Zr10Bi3Sb3 (P-62m) / DFT-r2SCAN / intensity reflection coefficient at 450 nm: 45 % / intensity reflection coefficient at 550 nm: 46 % / intensity reflection coefficient at 633 nm: 53 % / intensity reflection coefficient at 650 nm: 55 %
Ba$_3$InBi$_3$ (Cmce, #64) / r²SCAN+rVV10 / elastic stiffness C11: 54.7 GPa / elastic stiffness C12: 18.4 GPa / elastic stiffness C13: 14.2 GPa / elastic stiffness C22: 54.3 GPa / elastic stiffness C23: 18.1 GPa / elastic stiffness C33: 62.1 GPa
(001)-oriented Ti$_3$SiO surface (Cmcm, #63), Ti termination above O / DFT-r2SCAN / E$_{vac}$ − E$_F$: 3.57 eV
wurtz-stannite copper zinc silicon sulfide / DFT-r2SCAN / distance from copper to the furthest atom in its first coordination sphere: 2.305 Å
C$_{14}$H$_{12}$Fe$_2$N$_2$O$_6$ (P2$_1$/c, #14) / r²SCAN+rVV10 / electron DOS effective mass: 9.3 m0 / effective DOS N$_c$ (T = 300 K): 7.1e+20 cm^-3 / gap to the next-higher conduction band: 0.00 eV / effective mass of holes: 24 m0 / m*$_{DOS}$,h: 12 m0 / effective DOS N$_v$ (T = 300 K): 1e+21 cm^-3
Mg$_3$Rh$_2$PdIn$_3$ (P$\bar{6}$2m, #189) / r²SCAN+rVV10 / average DOS within approximately ±0.4 eV of the Fermi level: 0.416 states/eV per atom
Ca$_3$Ni$_7$Zn$_2$ (R$\bar{3}$m, #166) / DFT-r2SCAN / ħω_p: 2.7 eV / r.m.s. band velocity at the Fermi level: 0.24 ×10⁶ m/s / Fermi-level density of states g(E$_F$) summed over spin: 0.74 per eV per atom / dimensionless electron–phonon coupling (EPC) strength λ: 0.23 / transport e-ph coupling strength (λ$_{tr}$): 0.23 / phonon energy ħω where cumulative λ$_{tr}$(ω) reaches λ$_{tr}$/2: 19 meV
CrB-type YGe (Cmcm), at 300 K / DFT-r2SCAN / phonon frequency below which 50% of the heat is carried: 111 cm^-1 / phonon frequency below which 90% of the heat is carried: 158 cm^-1
monoclinic MoO$_2$ (010)/trigonal BaMg$_2$Sb$_2$ (0001) Schottky contact / r²SCAN+rVV10 with HSE06 band edges (remark: this method failed a lab check: a barrier's change between two metals on one substrate) / Schottky barrier height for electrons: 1.23 eV / Schottky barrier height for holes: -0.06 eV
indium sulfide (In$_2$S$_3$) (R$\bar{3}$c, #167) / r²SCAN+rVV10 / volume: 22.1 Å3/atom; vs lab value: volume 21.83 Å³/atom (diffraction)
Mg$_3$Zr$_2$Ru (P4/mmm, #123) / optB88-vdW (remark: doubtful: it includes the strain energy of another functional's geometry) / ΔH$_f$: -0.16 eV per atom
TlNbCl$_6$ (C2/c, #15) / DFT-r2SCAN / r²SCAN energy gap without spin-orbit interaction: 2.39 eV
glassy silicon-arsenic-tellurium (11 at.% Si, 8 at.% As and 81 at.% Te) / r²SCAN+rVV10 (remark: a learned potential made the glass) / material density: 5.283 g/cm³ / Young's modulus E: 18.636 GPa / ⟨CN⟩: 2.450 / average bond length: 2.698 Å / formation energy per atom: 0.084 eV per atom
Ta$_2$AlB$_6$ (P6/mmm, #191) / DFT-r2SCAN / unscreened Drude ħω_p: 6.14 eV / unscreened plasma energy (minimum over polarisation directions): 5.96 eV / localized surface plasmon resonance quality factor −ε$_1$/ε$_2$ at 633 nm: 0.01 / solar absorptance of an opaque sample: 38 % / luminous transmittance T$_{lum}$ for a 10 nm thin film: 21 % / spectral width of the hyperbolic regime: 0.00 eV
WMo2ReS8, sheet, -1% uniaxial strain along a shortest lattice vector / DFT (LDA) / average DOS within approximately ±0.2 eV of the Fermi level: 0.448 states/eV per atom
ZrWMo$_2$S$_8$ (P$\bar{6}$m2, #187), N-for-S substitution (site 1 of 4), 1 in every 24 substituted / r²SCAN+SOC (remark: doubtful: the cells may differ in a second way, such as a distortion that only some of them made, so their differences needn't come from the stated change) / average DOS within approximately ±0.4 eV of the Fermi level: 0.141 states/eV per atom
MoBr$_6$ (R$\bar{3}$, #148), at 4 gigapascals / rVV10 / volume: 25.5 Å3/atom
B2 YbTl, neutral Yb-site vacancy, Yb-rich / DFT-r2SCAN / formation energy without structural relaxation: 1.83 eV / net moment change: 0.0 μ_B
glassy antimony-tellurium-selenium (16 at.% Sb, 76 at.% Te and 8 at.% Se) / r²SCAN+rVV10 (remark: a learned potential made the glass) / material density: 5.81 g/cm³
Hf6RhAs2 (P-62m) / DFT-r2SCAN / plasma frequency: 3.66 eV / √⟨v_F²⟩: 4.35 ×10⁵ m/s / ρ$_{0λ}$ product: 16.3 ×10⁻¹⁶ Ω m² / minimum plasma frequency: 2.19 eV / maximum plasma frequency: 5.53 eV / best-axis ρλ: 7.38 ×10⁻¹⁶ Ω m²
(10$\bar{1}$4)-oriented GeMoN$_2$S surface (P3m1, #156) / DFT-r2SCAN (remark: may be polar) / surface energy: 1.43 J m⁻²
Mg3Ir3CuGa2 (P-62m) / DFT-r2SCAN / interband imaginary permittivity ε″ at 3 eV: 12 / interband imaginary permittivity ε″ at 5 eV: 10
RaAsH (R3m, #160) / r²SCAN+rVV10 shifted to the HSE06 gap / theoretical absorption onset relative to the band gap: 0.39 eV / direct absorption edge (α = 10 μm⁻¹): 2.28 eV / coefficient of direct absorption for 589 nm light: 7.2 per μm / ideal solar cell efficiency η (thickness L = 0.5 μm, direct absorption): 18.6 %
K2NiF4-type strontium orthotitanate / r²SCAN+D4 / a-axis lattice constant: 3.880 Å / unit-cell parameter c: 12.558 Å; vs lab value: a = 3.89, c = 12.7 Å (Ruddlesden-Popper)
glassy ZnSnO$_3$, Ti-for-Sn substitution, site-averaged / DFT-HSE06 (remark: this method missed its lab check; a learned potential made the glass; only 2 of 6 sites gave a value) / vertical (Franck–Condon) -1 → 0 transition level above the VBM: 2.53 eV / E$_c$ − E$_{vert}$(-1→0): -0.06 eV
ZrRhSi (P2$_1$/m, #11) / DFT-r2SCAN / lightness (L*): 77 / colour parameter a*: -1 / CIELAB yellow-blue coordinate b*: 2 / C*: 2
Ba2Fe3O8 (P-1) / DFT-r2SCAN / antiferromagnetic-to-paramagnetic transition temperature: 247 K / Weiss constant θ: -627 K
(110)-oriented AgHg$_2$GaS$_4$ surface (I$\bar{4}$2m, #121), S termination above 2 Hg, from the bulk band edges / DFT-r2SCAN / surface ionisation energy: 6.01 eV
ScZrRuRh (F$\bar{4}$3m, #216) / DFT-r2SCAN / unscreened Drude ħω_p: 3.79 eV / lowest bulk plasmon energy: 12.49 eV / solar absorptance of an opaque sample: 43 % / luminous transmittance T$_{lum}$ for a 10 nm thin film: 30 % / average interband ε₂ between 800 and 2500 nm: 46
RhPt2Zn4 (I4/mmm) / DFT-r2SCAN / ΔH$_f$: -0.52 eV per atom
LaNi2BiAs (P4/nmm) / DFT-r2SCAN / ⟨V$_{Bader}$⟩(La): 21.9 Å3 / ⟨V$_{Bader}$⟩(Ni): 14.7 Å3 / ⟨V$_{Bader}$⟩(Bi): 26.9 Å3 / ⟨V$_{Bader}$⟩(As): 19.8 Å3
RuCo2Pt4Ni (P2/m) / PBEsol+DMFT / theoretical E$_{gap}$: 0.00 eV